Mn₄Mg₅Li₂₂N₁₈ [#1] / r2SCANh (remark: the magnetic order is undecided) / largest atomic moment: 1.57 μB / magnetisation: 0.14 T / lead of parallel spins over the best other order: 2 meV per magnetic atom
CuUSb₂ [#11] / r2SCAN+rVV10 (remark: the magnetic order is undecided) / largest atomic moment: 2.52 μB / magnetisation: 0.33 T / size of the spin polarisation at Fermi level: 70 %
VPS3 [C2/m] / r2SCAN+rVV10 / largest atomic moment: 2.23 μB / magnetisation: 0.00 T / lead of parallel spins over the best other order: -283 meV per magnetic atom
Ir₂YLa₃ [#166] / r2SCAN (remark: the magnetic order is undecided) / largest atomic moment: 0.03 μB / magnetisation: 0.04 T / size of the spin polarisation at Fermi level: 5 %
Co₄Si₃ [#4] / r2SCAN (remark: the magnetic order is undecided) / largest atomic moment: 1.97 μB / magnetisation: 0.30 T / size of the spin polarisation at Fermi level: 17 % / lead of parallel spins over the best other order: 0.0 meV per magnetic atom
Al₃Mn₄Ti₂ [#164] / r2SCAN / largest atomic moment: 3.13 μB / magnetisation: 0.00 T / size of the spin polarisation at Fermi level: 0.00 %
NbCrYO₆ [#31] / r2SCAN+U (remark: the magnetic order is undecided) / largest atomic moment: 1.77 μB / magnetisation: 0.23 T / lead of parallel spins over the best other order: 0.0 meV per magnetic atom
Ti4TaOs [P3m1] / r2SCAN / largest atomic moment: 0.34 μB / magnetisation: 0.02 T / size of the spin polarisation at Fermi level: 17 %
Ge₃MoO₆ [#31] / r2SCAN+U / largest atomic moment: 1.44 μB / magnetisation: 0.00 T / size of the spin polarisation at Fermi level: 0.00 % / lead of parallel spins over the best other order: -100 meV per magnetic atom
MnB₃ [#12] / r2SCAN / largest atomic moment: 0.67 μB / magnetisation: 0.00 T / size of the spin polarisation at Fermi level: 0.00 % / lead of parallel spins over the best other order: -10 meV per magnetic atom
RhPt₃O₅ [#62] / r2SCAN / largest atomic moment: 0.32 μB / magnetisation: 0.00 T / size of the spin polarisation at Fermi level: 0.00 % / lead of parallel spins over the best other order: -4 meV per magnetic atom
stannite SnMnCu₂S₄ [#121] / r2SCAN / largest atomic moment: 4.16 μB / magnetisation: 0.00 T / lead of parallel spins over the best other order: -11 meV per magnetic atom [experimental value: ordered moment 4.28 μB (for Mn, at 2 K, by neutron diffraction, on a single crystal), saturation moment per atom 0.5875 μB (in a saturating field, 1.4 K, vibrating-sample magnetometry)]
TiSi₂ [#139] / r2SCAN / largest atomic moment: 0.27 μB / magnetisation: 0.00 T / size of the spin polarisation at Fermi level: 0.00 % / lead of parallel spins over the best other order: -6 meV per magnetic atom
CoNi4H [R-3m] / r2SCAN (remark: the magnetic order is undecided) / largest atomic moment: 2.02 μB / magnetisation: 0.00 T / size of the spin polarisation at Fermi level: 0.00 % / lead of parallel spins over the best other order: -4 meV per magnetic atom
MgCo2O3 [Cmc21] / r2SCAN+U / largest atomic moment: 2.47 μB / magnetisation: 0.00 T / lead of parallel spins over the best other order: -39 meV per magnetic atom
Ni4MnRe2As4TeO26 [P-1] / r2SCAN+U+rVV10 (remark: the magnetic order is undecided) / largest atomic moment: 2.50 μB / magnetisation: 0.03 T / lead of parallel spins over the best other order: -6 meV per magnetic atom
GaInNi₂O₅ [#2] / r2SCAN+U (remark: the magnetic order is undecided) / largest atomic moment: 1.70 μB / magnetisation: 0.24 T / lead of parallel spins over the best other order: -37 meV per magnetic atom
Rh₃Ni₄ [#139] / r2SCAN / largest atomic moment: 0.96 μB / magnetisation: 0.82 T / size of the spin polarisation at Fermi level: 48 % / lead of parallel spins over the best other order: 4 meV per magnetic atom
CoMoO₃(SeO₃)·H₂O [#2] / r2SCAN+U / largest atomic moment: 2.62 μB / magnetisation: 0.00 T / lead of parallel spins over the best other order: -3 meV per magnetic atom
V₃Nb₂Ti₃Li₄O₁₆ [#8] / r2SCAN (remark: the magnetic order is undecided) / largest atomic moment: 1.80 μB / magnetisation: 0.02 T / lead of parallel spins over the best other order: -16 meV per magnetic atom
BeCuO₂ [#131] / r2SCANh / largest atomic moment: 0.68 μB / magnetisation: 0.00 T / lead of parallel spins over the best other order: -8 meV per magnetic atom
MoCrAl₂O₆ [#164] / r2SCAN+U / largest atomic moment: 2.55 μB / magnetisation: 0.35 T / lead of parallel spins over the best other order: -79 meV per magnetic atom
NaNiVO4 [R-3] / r2SCAN / largest atomic moment: 1.59 μB / magnetisation: 0.00 T / lead of parallel spins over the best other order: -47 meV per magnetic atom
NiMnSc₆ [#26] / r2SCAN / largest atomic moment: 3.59 μB / magnetisation: 0.00 T / size of the spin polarisation at Fermi level: 0.00 % / lead of parallel spins over the best other order: -11 meV per magnetic atom